Computed values

CaMg5P4 (P-3m1) | DFT-r2SCAN | mass density 2.31 g/cm3 | formation energy with respect to competing phases 21 meV atom⁻¹ | energy of cohesion 3.38 eV/atom
K3NaTh2O6 (C2/c), Na on K's site, site 4c at 0.25 0.25 0, in the growth that favours it most | r2SCAN with HSE06 band edges | defect formation energy with EF halfway between the VBM and CBM 0.17 eV
Ca2NbNi3As4 (P-4m2) | DFT-r2SCAN | As 4p orbital occupancy per atom 3.9 | arsenic 4p band centre (filled states only, Fermi level at zero) -4.18 eV
TlAuUTe3 (P2_1/m, #11) | r2SCAN+rVV10 | Fermi-level density of states g(EF) in the presence of SOC 0.55 per eV per atom
Ho6Co2Ga (Immm, #71) | DFT-r2SCAN | elastic modulus c11 101 GPa | elastic modulus c12 33.8 GPa | elastic modulus c13 43.2 GPa | elastic modulus c22 92.3 GPa | elastic modulus c23 37.8 GPa | elastic modulus c33 103 GPa
Ba3Ta2O7 (I4/mmm, #139) | DFT-r2SCAN | elastic modulus c11 303 GPa | elastic modulus c12 82.7 GPa | elastic modulus c13 80.8 GPa | elastic modulus c33 241 GPa | elastic modulus c44 50.1 GPa | elastic modulus c66 70.3 GPa
KNaMg2Si4O10F2 (C2/m) | DFT-PBEsol | softest optical mode frequency at q = 0 (negative if unstable) 59.41 cm⁻¹ | one-third of the trace of the high-frequency dielectric tensor 2.489 | directionally averaged long-wavelength refractive index 1.578
NbMn3B2 (P6/mmm, #191) | r2SCAN + SOC | magnetocrystalline anisotropy coefficient 1.07 MJ/m³ | E_MCA 0.14 meV per magnetic atom | μ₀H_a 2.6 T | dimensionless magnetic hardness (κ) 1.12 | theoretical (BH)_max 214 kJ/m³ | net spin magnetization 1.04 T
CuIn3P2Te2 (P-4m2, #115), (001) surface, a half layer of Cu termination above Te | r2SCAN+rVV10 | outward relaxation of surface Cu atoms relative to the slab center -1.35 angstrom
Ba4PdAu (C2/c, #15) | r2SCAN+rVV10 | mass density 5.13 g/cm3
SrZrF6 (Cmme), electrons | r2SCAN + SOC (remark: The electrons are so heavy that they may hop rather than move in bands, which the calculation assumes) | maximum PF/τ at 300 K 8.0 ×10¹⁰ W/(m K² s) | maximum PF/τ at 600 K 9.0 ×10¹⁰ W/(m K² s) | maximum PF/τ at 900 K 8.7 ×10¹⁰ W/(m K² s)
chalcopyrite AgAlTe2, +1.6% biaxial strain in the (110) plane | DFT-r2SCAN | cell volume per atom 31.3 A^3/atom [expt.: unstrained AgAlTe2 (I-42d): volume 29.31 Å³/atom (diffraction)]
Ba2Cu2USe5 (C2/m, #12) | r2SCAN+rVV10 | Ba 5p orbital occupancy per atom 6.0 | barycentre of the filled part of the Ba 5p band referenced to the valence band edge Ev -13.31 eV | Cu 3d orbital occupancy per atom 9.7 | barycentre of the filled part of the Cu 3d band referenced to the valence band edge Ev -2.28 eV | U 6d orbital occupancy per atom 2.5 | U 5f orbital occupancy per atom 2.9
MgZrCl6 (P-31c, #163) | DFT-HSE06 | calculated band-gap energy 4.86 eV
Sr2CaV2O8 (R-3m, #166) | DFT-r2SCAN | E_hull 18 meV atom⁻¹ | energy of cohesion 5.99 eV/atom | mass density 4.14 g/cm3
Hf3Co8Cu (R3m, #160) | r2SCAN+DMFT at 600 K with a fixed double counting, paramagnetic, with an assumed rate for phonons (remark: with mostly assumed scattering) | DMFT resistivity at 600 K 94 uOhm cm | DFT+DMFT thermopower S(600 K) -25.1 μV K⁻¹
AgAsS3 (Pnma) | r2SCAN+rVV10 | E_hull 133 meV atom⁻¹ | energy of cohesion 3.10 eV/atom | mass density 3.81 g/cm3
alpha-quartz SiO2 (P3221), Sn on Si's site next to a vacancy of O | DFT-HSE06 | spin magnetic moment in the 0 charge state 0 μ_B
YbVO4 (I4_1/amd, #141) | DFT-PBEsol | cell volume per atom 12.8 A^3/atom [expt.: volume 12.87 Å³/atom (diffraction)]
Cu2ZnSnSe3S (P1, #1), substitutional fluorine on the sulfur site (F(S)) | r2SCAN with HSE06 band edges (remark: further charges may be stable) | charge-state transition level (1+/1-) referenced to the VBM 0.63 eV | charge-state transition level (1+/1-) under the CBM 0.27 eV
Sc3RuGa2 (P4/mmm, #123), (001) surface, Sc termination above Ru and, on the other side, Ga termination above Sc | DFT-r2SCAN | mean E_surf 1.42 J/m² | azimuthally averaged mean surface stress (tensile > 0) 1.6 N/m
NaErO2 (C2/c, #15) | DFT-r2SCAN | Na root mean square displacement (1D RMSD) at 0 K 0.063 angstrom | Er root mean square displacement (1D RMSD) at 0 K 0.029 angstrom | O root mean square displacement (1D RMSD) at 0 K 0.055 angstrom
Cs2TlPCl6 (Fm-3m, #225) | r2SCAN+rVV10 | Cs 5p orbital occupancy per atom 6.0 | barycentre of the filled part of the Cs 5p band referenced to the valence band edge Ev -8.82 eV | Tl 6s orbital occupancy per atom 1.9 | barycentre of the filled part of the Tl 6s band referenced to the valence band edge Ev -4.95 eV | Tl 6p orbital occupancy per atom 0.9 | P 3p orbital occupancy per atom 2.3
VNi15Si4 (P4/mmm, #123) | DFT-r2SCAN | real part of the dielectric function at 633 nm -13 | imaginary part of the dielectric function at 633 nm 34
BaBeTh2N4 (Cmcm, #63) | DFT-r2SCAN | electron mass parallel to the a-axis 0.36 m0 | me* along b 0.60 m0 | electron m* (∥ c) 0.90 m0
MgCd2Hg2Se5 (Imm2, #44) | DFT (LDA) (remark: doubtful: the gap is so narrow that the bands may be crossed or inverted) | calculated smallest direct gap 0.028 eV
a-Ge13Te60Se27 | r2SCAN with HSE06's shift (remark: a learned potential made the glass) | refractive index at 1550 nm 3.901
La2O2Se (P-3m1, #164), lanthanum vacancy (V(La)) | r2SCAN with HSE06 band edges | zero-phonon energy for electron capture at a centre of charge +1 2.20 eV | relaxation energy E_rel (electron capture, initial charge +1) 1.10 eV | avg. phonon energy (e⁻ capture at q = +1) 22 meV | lower-bound Huang-Rhys factor for capture of an electron by the defect with charge +1 49.4 | classical barrier for nonradiative electron capture in the +1 charge state 0.27 eV | luminescence band maximum for radiative capture of an electron by the defect with charge +1 1.10 eV
InAl3P4 (P-43m, #215), at 600 K | DFT-r2SCAN | 3rd-order/2nd-order force ratio in percent for thermal displacements with classical statistics 22 | four-phonon share of heat-carrying phonon scattering in per cent 12 | 100 × κC/(κP + κC) 2
MnRh (Pm-3m), +0.8% biaxial strain in the (110) plane | SCAN+rVV10 | cell volume per atom 13.7 A^3/atom [expt.: unstrained MnRh (Pm-3m): volume 14.20 Å³/atom (diffraction)]
CaMn2Bi2 (I4/mmm, #139), at 0.5 GPa | SevenNet-0 (machine-learned potential) | cell volume per atom 23.6 A^3/atom
SrAl2Te2SeS (R3m, #160) | DFT-r2SCAN | cell volume per atom 31.4 A^3/atom